Computed values

Cs2YbBr4 in I4/mmm
functional: r2SCAN+rVV10
calculated least direct gap with spin-orbit coupling: 0.19 eV

CsHg4I in F-43m
functional: r2SCAN meta-GGA
calculated least direct gap with spin-orbit coupling: 0.97 eV

4H-lead iodide
functional: r2SCAN+rVV10
calculated least direct gap with spin-orbit coupling: 1.73 eV
observed: PbI2 (P63mc): band gap = 2.39 eV (film, differential reflectance)

SrMg3SnN4 in Cm
functional: r2SCAN meta-GGA
calculated least direct gap with spin-orbit coupling: 1.42 eV

Tl2CuNbS4 in Fddd
functional: r2SCAN+rVV10
calculated least direct gap with spin-orbit coupling: 1.85 eV

TaMnRhGa in F-43m
functional: r2SCAN meta-GGA
calculated least direct gap with spin-orbit coupling: 0.34 eV

Bi2S6O21 in P-1
functional: r2SCAN meta-GGA
calculated least direct gap with spin-orbit coupling: 3.78 eV

Sr2PtCl8 in C2/m
functional: r2SCAN+rVV10
calculated least direct gap with spin-orbit coupling: 1.91 eV

Cs2ThBr5Cl in I4mm
functional: r2SCAN+rVV10
calculated least direct gap with spin-orbit coupling: 4.37 eV

Ra2LuO3Cl in P4/nmm
functional: r2SCAN meta-GGA
calculated least direct gap with spin-orbit coupling: 3.62 eV